First-principles data

HfSnO4 (space group Cmmm, No. 65) | HSE | calculated smallest direct gap: 4.119 eV
Cu2GeS3 (space group Imm2, No. 44), (100) face, thickness t = 9.4 Å | GGA-PBEsol | calculated smallest direct gap: 0.281 eV [experimental value: bulk Cu2GeS3 (Cc): band gap 1.59 eV (exciton photoluminescence)]
InB4N5 (space group Imm2), at 1.5 GPa | DSH | calculated smallest direct gap: 4.146 eV
BaZnOTe (space group P63mc) | r2SCAN+D3(BJ) | calculated smallest direct gap: 2.592 eV
CdZnSSe (space group Pmm2), +1.2% biaxial strain in the (001) plane | rSCAN | calculated smallest direct gap: 1.427 eV [experimental value: Cd0.5Zn0.5S0.5Se0.5 (wurtzite, P63mc): band gap 2.45 eV (film, 300 K, optical transmission)]
SeO2 (space group I41/amd, No. 141) | optB88-vdW | calculated smallest direct gap: 0.364 eV
TlHfS2Cl (space group P21/m, No. 11), +1.5% strain applied along the [010] axis | HSE | calculated smallest direct gap: 2.249 eV
monoclinic ZrO2, -2.4% strain applied along the [010] axis | BEEF-vdW | calculated smallest direct gap: 3.944 eV [experimental value: unstrained ZrO2 (monoclinic, P21/c): smallest direct gap 5.3 eV (electron energy loss spectroscopy)]
MgCd3SSe3 (space group Cm, No. 8) | r²SCAN | calculated smallest direct gap: 1.582 eV
Rb2CaMn2Te4 (space group C2/m, No. 12), same cell size and shape as Cs2CaMn2Te4 | HSE | calculated smallest direct gap: 2.721 eV | largest spin moment on one atom: 4.444 μB
CuYTe2 (space group I-42d, No. 122), same cell size and shape as CuInTe2 | HSE | calculated smallest direct gap: 2.066 eV
Bi4Sn3O12 (space group I4/mmm, No. 139), same cell size and shape as Bi4Ti3O12 | HSE06+D3(BJ) | calculated smallest direct gap: 3.456 eV
Ba6Bi3IBr2 (space group C2/m, No. 12), same cell size and shape as Sr6Bi3IBr2 | HSE | calculated smallest direct gap: 1.169 eV
zinc-blende CdSe (space group F-43m, No. 216), +1% strain applied along the [110] axis | HSE | calculated smallest direct gap: 1.474 eV [experimental value: unstrained CdSe (zincblende, F-43m): band gap 1.67 eV]
Zn3CdO2S2 (space group C2, No. 5), (001) plane strained biaxially by +3% | OFR2 | calculated smallest direct gap: 0.824 eV
InAl3PSb3 (space group R3m) | HSE | calculated smallest direct gap: 0.971 eV | hole mass (harmonic mean over directions): 0.199 m_e